Pd3S4 (space group Fd-3m) / r²SCAN / average interband ε₂ between 800 and 2500 nm 33
Fe2NiRh (space group I4/mmm) / r²SCAN / optical reflectivity R at 450 nm 60 % / optical reflectivity R at 550 nm 59 % / optical reflectivity R at 633 nm 58 % / optical reflectivity R at 650 nm 58 %
C12H17NO2S4 (space group P-1) / r2SCAN+rVV10 / calculated direct band gap 3.71 eV
RbBe2PuCl8 (space group R-3) / r2SCAN+rVV10 / net magnetization 0.42 Bohr magnetons per atom
Sr5Ga6O14 (space group P21/c), (010) surface, ending in half a plane of Sr2Ga2O4 over O, from the bulk band edges / r²SCAN / surface ionization potential (IP) 5.86 eV
Zr4TaZn3 (space group P4/mmm) / r²SCAN / avg. Bader vol. (Zr) 16.8 Å^3 / avg. Bader vol. (Ta) 24.8 Å^3 / avg. Bader vol. (Zn) 20.1 Å^3
Ca3Pt9GeB2 (space group P-3m1) / r²SCAN / D(E_F) 0.26 per eV per atom
Y2MgHfO6 (010) surface (space group P2_1/c), 2 O termination above YO, from the bulk band edges / r²SCAN / surface ionization potential (IP) 6.61 eV
2H-SnS2 (space group P-3m1), at 300 K / r2SCAN+rVV10 / median free path ℓ of the phonons that carry heat 64 nm / median speed of heat-carrying phonons 3.1 km/s / median relaxation time of heat-carrying phonons 18 ps
TiSb(PO4)3 (space group R3c) / r²SCAN (remark: has imaginary modes) / optical permittivity ε_opt 3.09 / optical index n 1.76 / linear birefringence 0.034 / below-gap reflectance 0.076 / clamped-ion polarisability 22.6 Å³ per formula unit / highest LO frequency of the IR-active modes 1272 cm^-1
trizinc diantimonide (space group C2/m) / r2SCAN+rVV10 / formation energy -0.02 eV per atom [experiment: Zn3Sb2 (phase not stated): formation enthalpy = -30.5 kJ/mol (298 K)]
PdNiGeSi (space group Pmn21) / r²SCAN / room-temperature resistivity 14.4 μΩ·cm
Ag4I2BrCl (space group I-42m) / r2SCAN+rVV10 / E(VB) − E(VB−1) 0.13 eV
Tl2BiO5 (space group C2/c), -1.5% uniaxial strain along [100] / r²SCAN / calculated energy band gap 0.00 eV
Co5PtAl6 (space group Cmmm) / r²SCAN / net magnetization 0.01 Bohr magnetons per atom
Ca2Zn6Sn (space group P-3m1) / r²SCAN / elastic constant C11 82.5 GPa / elastic constant C12 41.5 GPa / elastic constant C13 49.5 GPa / elastic constant C33 88.5 GPa / elastic constant C44 30.8 GPa / elastic constant C14 18.0 GPa
LaMgRh (space group Pnma) / r²SCAN / average interband ε₂ between 800 and 2500 nm 42
BaSrZnWO6 (space group Fm-3m), random alloy / HSE (remark: The cell didn't keep the structure that is given, since the atoms of one kind of site moved 0.11 Å together, so its values are those of a distorted form) / calculated energy band gap 4.54 eV [experiment: undoped BaSrZnWO6 (Fm-3m): band gap = 3.5 eV (powder, 295 K, diffuse reflectance)]
CdBePH (space group P3m1) / HSEsol / lowest optical-branch frequency at the BZ center (negative for an imaginary mode) 73.17 cm^-1
C15H11N3O3 (space group P-1) / r2SCAN+rVV10 / occupation n_2p per N atom 2.7 / occupied N 2p band center relative to the valence band maximum -5.86 eV
Zr3Co2Rh (space group P4/mmm) / r²SCAN / maximum ρλ over the transport axes 21.4 ×10⁻¹⁶ Ω m² / transport spin polarization 18 %
In3Ga2AlAs6 (space group Pmm2) / PET-OMat-S (machine-learned potential) / lowest optical-branch frequency at the BZ center (negative for an imaginary mode) 41.28 cm^-1 / lattice thermal conductivity at 300 K, averaged over x, y and z 12.53 W m-1 K-1 / mean κ_lat of the monoisotopic crystal at T = 300 K 12.58 W m-1 K-1
HfTiSi2S8 (space group I-4m2), -1.5% uniaxial strain parallel to [100] / r²SCAN / lowest optical-branch frequency at the BZ center (negative for an imaginary mode) -54.11 cm^-1 / mean clamped-ion dielectric constant 9.625 / directionally averaged long-wavelength refractive index 3.103
HfSe (space group F-43m) / HSE (remark: doubtful: it includes the strain energy of another functional's geometry) / formation energy -0.39 eV per atom